Computed values

Calculations on Ca4VF10 (space group #12) with r2SCAN+U yield a maximum spin moment within an atomic sphere of 2.36 Bohr magnetons.
With r2SCAN+U, we obtain for Cr2Am(P2O7)2 (space group #2) a maximum spin moment within an atomic sphere of 6.44 Bohr magnetons.
Calculations on Ba2Fe2O5 (space group Imma) with r2SCAN+U yield a maximum spin moment within an atomic sphere of 3.96 Bohr magnetons and an energy of the lowest competing magnetic order relative to the lowest altermagnetic order of -28 meV per magnetic atom. In experiments on BaFeO2.5 (monoclinic vacancy-ordered perovskite, P21/c), the ordered moment is 4.2 μB (for Fe, 300 K, neutron powder diffraction).
Calculations on TlFeMo2O8 (space group #62) with r2SCAN+U yield a maximum spin moment within an atomic sphere of 4.03 Bohr magnetons and an energy of the lowest competing magnetic order relative to the lowest altermagnetic order of -0.9 meV per magnetic atom.
Calculations on Sr2Ti2Sb2OF2 (space group I4/mmm) with r2SCAN meta-GGA yield a maximum spin moment within an atomic sphere of 0.54 Bohr magnetons and an energy of the lowest competing magnetic order relative to the lowest altermagnetic order of -32 meV per magnetic atom.
With r2SCAN meta-GGA, we obtain for Mg2MnPd4Sb (space group #166) a maximum spin moment within an atomic sphere of 4.25 Bohr magnetons.
With r2SCAN meta-GGA, we obtain for Sc6In3Al (space group #11) a maximum spin moment within an atomic sphere of 0.50 Bohr magnetons.
With r2SCAN meta-GGA, we obtain for Ru2MnAl (space group P4/mmm) a maximum spin moment within an atomic sphere of 3.13 Bohr magnetons.
Calculations on Cu2FeSbO6 (space group #1) with r2SCAN+U yield a maximum spin moment within an atomic sphere of 3.96 Bohr magnetons.
With r2SCAN meta-GGA, we obtain for TlCoVS3 (space group #11) a maximum spin moment within an atomic sphere of 1.92 Bohr magnetons.
Calculations on K2PbMnCl6 (space group #12) with r2SCAN+U+rVV10 yield a maximum spin moment within an atomic sphere of 4.48 Bohr magnetons.
Calculations on Ta2WFe (space group #225) with r2SCAN meta-GGA yield a maximum spin moment within an atomic sphere of 1.66 Bohr magnetons.